Simulation summary

crystal, space group, case, method, volume [Å³/atom], experimental value
ordered Ba0.5Sr0.5ZrO3, R3m, at a pressure of 20 GPa, r2SCAN meta-GGA, 13.2, -
Li3ReH6, Cmc21, -, r2SCAN meta-GGA, 7.8, -
delafossite TlYbSe2, -, -, r2SCAN+rVV10, 27.6, -
Rb2PdH4, I4/mmm, -, PET-OMAD-S (machine-learned potential), 20.5, Rb2PdH4 (P42/mnm): volume = 20.60 Å³/atom (diffraction)
NaAcPb2Se2S2, Imm2, -, DFT (PBEsol), 27.4, -
CaCe2O4, Fd-3m, -, BEEF-vdW, 18.4, -
PtTiAl3, P3m1, -, SevenNet-l3i5 (machine-learned potential), 17.0, -
VRuCoSi3, R3m, -, DFT-LDA, 13.7, -
AgAu6Zn2, C2/m, -, r2SCAN meta-GGA, 16.8, -
SrMgCl4, I4_1/a, -, r2SCAN meta-GGA, 26.1, -
Mn3P, I-4, -0.8% axial strain in the [001] direction, DFT (PBEsol), 10.5, unstrained Mn3P (I-4): volume = 12.13 Å³/atom (diffraction)
MgHf3N4, Pm-3m, -, r2SCAN meta-GGA, 11.3, -
K2BaMnV2O8, P-3m1, -, HSE06 hybrid DFT, 14.9, "volume = 15.02 Å³/atom (293 K, diffraction)"
ZrNbSi2Bi2, P4mm, +1.2% axial strain in the [001] direction, DFT (PBEsol), 20.1, -
Mo2Ta2C3, C2/m, -, HSE06 hybrid DFT, 11.8, -
CuB2O4, I-42d, -, r2SCAN+U, 8.8, volume = 8.90 Å³/atom (diffraction)
Sr2In3N2, P2_1/m, -, r2SCAN meta-GGA, 22.4, -
MgSn2ZnO4, Imm2, -, HSE06+D3, 16.7, -
KLuGeS4, P2_1, -, r2SCAN+rVV10, 24.2, -
Li12BiSb3, Imm2, -, r2SCAN meta-GGA, 20.0, -
AlBN2, R3m, -, PET-OMat-S (machine-learned potential), 8.3, -
CoAl3O6, R3, -, r2SCAN+U+rVV10, 8.5, -
ScRhAu2, P4/mmm, +3% axial strain in the [110] direction, DFT-LDA, 15.9, -
MgHfO3, P4mm, -, DFT (PBEsol), 13.4, -